Calculated properties

r2SCAN+rVV10 run on beta-aluminum telluride finished: convex hull distance ΔE_hull = 0.0 meV/atom, cohesive energy Ec = 3.53 eV per atom, volumetric mass density = 4.36 g/cm³, ΔHf (incl. SOC) = -0.516 eV per atom [expt.: Al2Te3 (phase not stated): cohesive energy 3.36 eV per atom (heats of formation), density 4.54 g/cm³, formation enthalpy -78 kcal/mol (298 K, combustion microbomb calorimetry)]
r2SCAN+rVV10 run on C22H18Cl4O4 in C2/m finished: V/N = 10.3 A^3/atom [expt.: volume 10.70 Å³/atom (100 K, diffraction)]
r²SCAN run on SnZr4SbN2 in P-6m2 finished: CIELAB lightness = 79, CIE 1976 a* coordinate = -2, CIE b* = 1, C* = 2
r²SCAN run on Ag2Mg6Sr in P4/mmm finished: shortest Ag–Ag distance = 2.77 Å, first-neighbor distance r(Mg–Ag) = 2.80 Å, shortest Mg–Mg distance = 3.17 Å, first-neighbor distance r(Sr–Ag) = 3.48 Å